Computed values

## ScHf3Ir2 (Pmc21)
r²SCAN results
states at the Fermi level: 0.77 per eV per atom

## crystalline Mo3NbC4 on HfO2, with 2 O/nm² at the interface
r²SCAN results
remark: a learned potential made the glass; this method failed its lab check
effective work function: 4.087 eV

## WTiZr2S8 (C2/m)
PET-MAD-S 1.6 (machine-learned potential) results
volume: 21.2 Å³/atom

## Sr2MgPd3Sn4 (P-4m2)
r²SCAN results
electrons per atom (filled shells, Pd 4d): 9.4
band centre from the Fermi level (filled shells, Pd 4d): -3.15 eV
electrons per atom (filled shells, Sn 5s): 1.5
band centre from the Fermi level (filled shells, Sn 5s): -7.38 eV
electrons per atom (filled shells, Sn 5p): 3.2
band centre from the Fermi level (filled shells, Sn 5p): -2.44 eV

## CuIn2S4 (P63mc)
rev-vdW-DF2 results
magnetic moment: 0.02 μB/atom

## MgCdTe2 (R3m)
r²SCAN and r²SCAN+rVV10 results
remark: signs depend on the cell's orientation
electrons' part of the Pockels coefficient (r33): 3.21 pm/V
electrons' part of the Pockels coefficient (r22): -2.88 pm/V
electrons' part of the Pockels coefficient (r13): -1.74 pm/V
electrons' part of the Pockels coefficient (r51): -1.77 pm/V

## BiSbSe3(11-20) surface (R3m)
r²SCAN+rVV10 results
surface energy: 0.52 J/m2

## K7Fe5S10 (C2/c)
r²SCAN+rVV10 shifted to the HSE06 gap results
refractive index at 589 nm (along b): 2.10
refractive index at 589 nm (along c): 2.15
refractive index at 589 nm (perpendicular to the bc plane): 2.62

## BaYCuTe2Se (Cmcm), Mg_{Cu} center
r²SCAN+rVV10 with HSE06 band edges results
transition level above valence band (+1/0): 1.24 eV
transition level below conduction band (+1/0): 0.03 eV

## BaSc2S3 (P-3m1)
r²SCAN results
daylight through a 10 nm film: 86 %
width of hyperbolic range: 0.00 eV
mean interband ε2 from 800 to 2500 nm: 9.1

## Hg3(AsO4)Cl (P213)
r²SCAN with spin–orbit coupling results
valence spin splitting: 3 meV
conduction spin splitting: 7 meV

## C2H4CdCl2N4 (P21/c)
r²SCAN+rVV10 results
bulk over shear modulus: 2.15
longitudinal sound speed: 4.08 km/s
transverse sound speed: 2.18 km/s
mean sound speed: 2.44 km/s
Debye temperature: 316 K
minimum lattice thermal conductivity: 0.89 W/(m K)

## ordered Sc3AsTe1.5Se0.5 (C2/m)
r²SCAN results
elastic constant (C44): 72.1 GPa
elastic constant (C55): 44.3 GPa
elastic constant (C66): 38.6 GPa
elastic constant (C15): 14.0 GPa
elastic constant (C25): -8.6 GPa
elastic constant (C35): -7.4 GPa

## Ti3GeCN (P-3m1)
r²SCAN results
field gradient Vzz (N): -0.19 ×10²¹ V/m²
field gradient's asymmetry (N): 0.00
quadrupole coupling size (N): 0.093 MHz
highest NQR line (N): 0.070 MHz

## MgTaCo2 (Fm-3m)
MN12-SX results
theoretical band gap: 0.00 eV

## Ba2Pd4In3Sn (P-4m2)
r²SCAN results
electrons per atom (filled shells, Ba 5p): 6.0
band centre from the Fermi level (filled shells, Ba 5p): -13.58 eV
electrons per atom (filled shells, Pd 4d): 9.4
band centre from the Fermi level (filled shells, Pd 4d): -2.92 eV
electrons per atom (filled shells, In 5s): 1.4
band centre from the Fermi level (filled shells, In 5s): -5.47 eV

## SrTa2N4 (Cmcm)
HSE results
theoretical least direct gap: 1.37 eV
theoretical band gap with spin-orbit coupling: 1.10 eV

## Ti3Ni4 (R-3)
r²SCAN results
volume: 12.8 Å³/atom
observed: volume = 13.23 Å³/atom (diffraction)

## AgCuFe2O4 (P-6m2)
r²SCAN+U results
electron density of states mass: 8.8 m_e
effective density of conduction states at 300 K: 6.5e+20 per cm³
distance to the next conduction band of its spin: 0.00 eV
hole mass: 4.1 m_e
hole density of states mass: 9.6 m_e
effective density of valence states at 300 K: 7.5e+20 per cm³

## TiNi4Al3 (I4/mmm), at the lattice parameters of TiNi4In3
r²SCAN results
mean distance to the nearest neighbour: 2.662 Å
mean distance from the Al site to its first shell of neighbours: 2.807 Å

## Cs3AcBi2O6 (P-3m1)
r²SCAN+rVV10 results
nearest neighbours (Bi–O): 2.05 Å
nearest neighbours (Ac–O): 2.48 Å
nearest neighbours (Cs–O): 3.15 Å

## Mg8Cu (I4/mmm)
r²SCAN results
interband ε2 (3 eV): 3.0
interband ε2 (5 eV): 0.80

## Ti6CN2 (P42/mnm)
r²SCAN results
plasma energy (a): 3.1 eV
plasma energy (c): 4.0 eV

## TaCoGe (P4/nmm)
r²SCAN+rVV10 results
formation energy: -0.34 eV/atom

## Rh2ZnTe(110) surface (Fm-3m)
r²SCAN+rVV10 results
work function: 4.59 eV

## Cd3BeS4 (I-42m), Ni_{Cd} center, 2a (0, 0, 0)
r²SCAN with HSE06 band edges results
emission width at 300 K (hole capture at charge -1): 0.33 eV

## ordered AgSn0.5Ge0.5Br3 (R3)
PET-MAD-S 1.6+D3(BJ) (machine-learned potential) results
formation energy: -0.73 eV/atom

## TiTa2Al2 (P4/mbm)
MACE-MPA-0 (machine-learned potential) results
shear modulus (Hill average): 89.26 GPa
Young's modulus (Hill average): 231.7 GPa
elastic constant C11: 294.5 GPa
elastic constant C12: 106.4 GPa
elastic constant C13: 169.4 GPa
elastic constant C33: 239.6 GPa

## LaPt4CuGa2 (C2/m), -0.75% (001) biaxial strain
SevenNet-l3i5 (machine-learned potential) results
volume: 17.5 Å³/atom

## TiTa5W2 (I4/mmm)
r²SCAN results
wavelength (dip in reflectance): 520 nm
reflectance (dip in reflectance): 45 %

## Nb2WZn (P4/mmm)
r²SCAN results
reflectance (450 nm): 56 %
reflectance (550 nm): 56 %
reflectance (633 nm): 60 %
reflectance (650 nm): 59 %

## VWSe2Te2 (P3m1)
rVV10 results
bulk modulus: 43 GPa